DFT results

| Formula | Space group | Case | Method | Remark | Result | experimental value |
|---|---|---|---|---|---|---|
| cubic Laves phase Mo2Zr | - | - | DFT-PBE | - | heat of formation -0.14 eV per atom | formation enthalpy -17.4 kJ/mol (powder, high-temperature direct synthesis calorimetry) |
| Mg4Te3S | Pmm2 | - | diffusion Monte Carlo on cohesion (with LDA's fixed nodes, against r2SCAN+rVV10) | - | DMC correction to the cohesive energy -0.12 eV per atom | - |
| VSe2H | - | two-dimensional structure, two layers, parallel, Se over Se | rVV10 | - | binding energy per unit area between the two layers 0.330 J m⁻² | - |
| tetragonal GaAgMg2 | P4/mmm | - | DFT-r2SCAN | - | bulk modulus K 62 GPa | - |
| monoclinic Al2Ga5Sc5 | C2/m | - | DFT-r2SCAN | - | 450 nm reflectance 50 %; 550 nm reflectance 51 %; 633 nm reflectance 53 %; 650 nm reflectance 53 % | - |
| monoclinic H4CoO2F2 | C2/m | - | r2SCAN+SOC | - | net magnetic moment μ 0.33 Bohr magnetons per atom | - |
| Sr2CaS3 | P-3m1 | - | r2SCAN+rVV10 | - | conduction-band density-of-states effective mass 1.0 mₑ; 300 K effective density of conduction-band states NC 2.6e+19 per cm³; energy of the next conduction band above the lowest one 1.71 eV; hole effective mass 0.93 mₑ; valence-band density-of-states effective mass 1.4 mₑ; effective DOS Nv (T = 300 K) 4.2e+19 per cm³ | - |
| monoclinic antimony monohydride (SbH) | C2/m | - | r2SCAN+rVV10 | - | heat of formation 0.07 eV per atom | - |
| tetragonal In3La5O | I4/mcm | - | DFT-r2SCAN | - | volume-normalised absorption cross-section of a small spherical particle in water over 400–700 nm 26 μm²/μm³; volume-normalised absorption cross-section of a small spherical particle in water over 700–1350 nm 6.2 μm²/μm³ | - |
| cubic Rh6Sc2B | Fm-3m | (111) facet, 13.7 Å film | DFT-r2SCAN | - | vacuum work function 4.59 eV | - |
| orthorhombic SnGa2MgN4 | Pmm2 | - | DFT-PBEsol | doubtful | orientationally averaged effective hole mass (harmonic average) 1.210 mₑ | - |
| monoclinic ScAgTe2 | P2/m | - | r2SCAN + SOC | - | SOC-induced valence-band spin splitting 0.00 meV; valence-band spin-splitting coefficient α 0.00 eV Å; spin-splitting energy ΔE (CB) 0.00 meV; spin-splitting parameter α of the conduction band 0.00 eV Å | - |